{"formula": "trigonal rubidium hexafluorozirconate (Rb₂ZrF₆)", "sg": "#164", "case": "(011̄1)-oriented surface, terminated by 2 F over F", "xc": "r²SCAN", "calculated gap at face [eV]": 7.39}
{"formula": "orthorhombic Hf₂NbSn", "sg": "#63", "xc": "PBEsol", "elastic Debye temperature [K]": 258.9}
{"formula": "CdI2-type tin diselenide", "experiment": "volume 25.74 Å³/atom (diffraction)", "xc": "optB88-vdW", "volume [Å³ per atom]": 26.8}
{"formula": "cubic La₃₁Cr", "sg": "#221", "xc": "PBEsol", "largest atomic moment [μB]": 3.91, "magnetisation [T]": 0.00, "size of the spin polarisation at Fermi level [%]": 0.00, "lead of parallel spins over the best other order [meV per magnetic atom]": -4}